Task: estimate the r2SCAN+rVV10 result for the cesium calcium tin chloride Cs<sub>2</sub>CaSnCl<sub>6</sub> in P4.
Answer: volume 32.3 Å³ per atom

Task: estimate the r2SCAN meta-GGA result for the Ba-Sr-Ca compound Ba<sub>5</sub>Sr<sub>2</sub>Ca<sub>2</sub> in P-3m1.
Answer: volume 57.0 Å³ per atom

Task: estimate the r2SCAN + SOC result for valence-band holes in scandium tin selenide ScSnSe<sub>3</sub> in Cmc2<sub>1</sub> (remark: The undoped crystal's own electrons and holes change the coefficient by 10 μV/K or more up to 10²¹ per cm³ at 300 K, up to 10²¹ at 600 K and up to 10²¹ at 900 K, and the second set's often at heavier doping and lower temperature too. Those values, of which some even have their sign reversed, hang on the overlap, and on giving electrons and holes the same relaxation time. r2SCAN can close a real gap. HSE06 gives these bands no gap).
Answer: highest power factor over relaxation time (300 K) 0.030 ×10¹⁰ W/(m K² s), highest power factor over relaxation time (600 K) 0.037 ×10¹⁰ W/(m K² s) and highest power factor over relaxation time (900 K) 0.014 ×10¹⁰ W/(m K² s)

Task: estimate the GGA-PBEsol result for the Ni-In compound Ni<sub>3</sub>In<sub>2</sub> in P-3m1 (on the lattice of Ag3In2).
Answer: mean distance to the nearest neighbour 2.611 Å and mean distance from the Ni site to its first shell of neighbours 2.858 Å

Q: What does r2SCAN meta-GGA give for the titanium gallium carbide Ti<sub>5</sub>Ga<sub>2</sub>C<sub>3</sub> in R-3m?
A: The mean interband ε2 from 800 to 2500 nm is 24.

Task: estimate the QSGW with the vertex result for orthorhombic ZnSiN<sub>2</sub>.
Answer: band gap by QSGW with the vertex 5.75 eV and least direct gap by QSGW with the vertex 6.08 eV

Task: estimate the r2SCAN meta-GGA result for the (103) surface of Nb3Au2 in I4/mmm (ending in half a plane of Nb over Nb and Au).
Answer: work function 3.86 eV

Q: What does r2SCAN meta-GGA give for GaTi2V2Se8 in Imm2?
A: The formation energy is -1.12 eV per atom.

Task: estimate the r2SCAN+rVV10 result for CsNaAg2Te2 in P-3m1.
Answer: formation energy -0.70 eV per atom

Task: estimate the r2SCAN meta-GGA result for the 99Ru Mössbauer spectrum of Sr2CdRuO6 in C2/m.
Answer: isomer shift against Ru metal (Ru) 0.30 mm/s, quadrupole coupling (Ru) 0.30 mm/s, field gradient Vzz (Ru) 3.92 ×10²¹ V/m² and field gradient's asymmetry (Ru) 0.46

Task: estimate the mTASK result for HfSn2Se5Te in Cm.
Answer: density of states within about 0.2 eV of the Fermi level 0.158 states/eV per atom

Task: estimate the r2SCAN+U result for the potassium iron fluoride K<sub>2</sub>FeF<sub>5</sub> in C2/m.
Answer: volume 14.9 Å³ per atom
When it is measured, the volume is 15.10 Å³/atom (296 K, diffraction).

Q: What does r2SCAN+rVV10 give for the platinum gold telluride PtAuTe<sub>4</sub> in C2/m?
A: The elastic constant (C46) is 4.6 GPa.

Q: What does SevenNet-0 (machine-learned potential) give for the Co-Ag-Cu compound Co<sub>2</sub>AgCu<sub>2</sub> in R-3m?
A: The lowest optical phonon at the zone centre (negative if imaginary) is 45.13 cm⁻¹.

Q: What does GGA-PBEsol give for Pb<sub>3</sub>Zn<sub>5</sub>S<sub>6</sub>Te<sub>2</sub> in P3m1?
A: The lowest optical phonon at the zone centre (negative if imaginary) is -25.57 cm⁻¹.

Q: What does HSE06 hybrid DFT give for the lead yttrium zirconium oxide PbY<sub>2</sub>ZrO<sub>6</sub> in R3?
A: The theoretical least direct gap is 4.42 eV.

Q: What does r2SCAN meta-GGA give for the (010) facet of barium niobium nitride BaNb<sub>2</sub>N<sub>4</sub> in Cc (N-terminated, with Nb beneath)?
A: The outer atoms move out from slab middle (N) is -0.45 Å.

Q: What does r2SCAN meta-GGA give for ordered W<sub>0.5</sub>Mo<sub>0.5</sub>Pt<sub>2</sub> in P4/mmm (+2.4% uniaxial strain along [001], other dimensions held)?
A: The lowest optical phonon at the zone centre (negative if imaginary) is 34.23 cm⁻¹.

Task: estimate the GGA-PBEsol result for the Rh-Al compound RhAl<sub>3</sub> in Pm-3n.
Answer: Poisson's ratio (Hill average) 0.234, longitudinal speed of sound in a polycrystal 7.157 km/s, transverse speed of sound in a polycrystal 4.218 km/s and elastic Debye temperature 571.5 K

Q: What does r2SCAN meta-GGA give for CuSbS in Pnma?
A: The colour CIELAB (L*) is 70, the colour CIELAB (a*) is 1, the colour CIELAB (b*) is -2 and the colour CIELAB (C*) is 2.

Task: estimate the r2SCAN+U result for the silver manganese palladium oxide AgMnPdO<sub>4</sub> in Imma.
Answer: nearest neighbours (Mn–O) 1.97 Å, nearest neighbours (Pd–O) 2.03 Å and nearest neighbours (Ag–O) 2.21 Å

Task: estimate the r2SCAN+rVV10 result for the cesium lanthanum chloride CsLaCl<sub>4</sub> in Pnma.
Answer: mean Bader charge (Cs) 0.86 e, mean Bader charge (La) 2.15 e and mean Bader charge (Cl) -0.75 e

Task: estimate the r2SCAN + SOC result for the K-Ag-Bi compound K<sub>2</sub>AgBi in Cmcm (remark: The undoped crystal's own electrons and holes change the coefficient by 10 μV/K or more up to 10¹⁸ per cm³ at 900 K, and the second set's often at heavier doping and lower temperature too. Those values hang on the gap, and on giving electrons and holes the same relaxation time. r2SCAN usually makes a gap too narrow. HSE06 gives these bands a gap of 1.12 eV).
Answer: undoped Seebeck coefficient with scattering by density of states (600 K) -828 μV/K and undoped Seebeck coefficient with scattering by density of states (900 K) -542 μV/K

Q: What does r2SCAN+rVV10 give for CsTm5Te8 in C2/m?
A: The nearest neighbours (Tm–Te) is 2.95 Å and the nearest neighbours (Cs–Te) is 4.02 Å.

Task: estimate the r2SCAN meta-GGA result for the dysprosium iridium silicide DyIrSi in Pnma.
Answer: states at Fermi level with spin-orbit coupling 0.34 per eV per atom

Task: estimate the r2SCAN meta-GGA result for Mn2AlB2 MAB phase in Cmmm (+2% uniaxial strain along [100], other dimensions held).
Answer: lowest optical phonon at the zone centre (negative if imaginary) 220.1 cm⁻¹

Task: estimate the r2SCAN+D4 result for SiSeS in P2/m.
Answer: theoretical band gap 0.86 eV

Task: estimate the r2SCAN meta-GGA result for the Gd-Ni-Al compound GdNiAl<sub>2</sub> in Cmcm.
Answer: field gradient Vzz (Gd) -14.6 ×10²¹ V/m², field gradient's asymmetry (Gd) 0.95, quadrupole coupling size (Gd) 450 MHz, highest NQR line (Gd) 256 MHz, field gradient Vzz (Ni) 2.42 ×10²¹ V/m² and field gradient's asymmetry (Ni) 0.97

Q: What does r2SCAN meta-GGA give for the Zn-Al-Sn compound Zn<sub>2</sub>Al<sub>2</sub>Sn in I4/mmm?
A: The states at the Fermi level is 0.38 per eV per atom.

Q: What does r2SCAN+U+rVV10 give for the cesium thallium vanadium bromide Cs<sub>3</sub>Tl<sub>3</sub>VBr<sub>8</sub> in R-3m?
A: The theoretical band gap is 2.61 eV.

Task: estimate the r2SCAN meta-GGA result for the magnesium hafnium indium nitride MgHf<sub>4</sub>InN<sub>2</sub> in P-6m2.
Answer: interband ε2 (0.5 eV) 60, interband ε2 (0.75 eV) 36, interband ε2 (1 eV) 29, interband ε2 (1.25 eV) 30, interband ε2 (1.5 eV) 23 and interband ε2 (2 eV) 17

Task: estimate the r2SCAN+rVV10 result for Sc<sub>2</sub>OSeF<sub>2</sub> in R-3m.
Answer: mean electron effective mass 1.27 electron masses